Compound, Space group, Case, Theory, Calculated bandgap [eV], observed
ZrMnGaC, P6̄m2, in the unit cell of TiMnGaC, r²SCAN, 0.0, -
tetradymite-type Bi₂Se₂Te, -, -1.5% biaxial strain parallel to (0001), HSE06+D3(BJ), 1.1, "unstrained Bi2Se2Te (alloy, R-3m): band gap 0.25 eV (ARPES at 10-80 K)"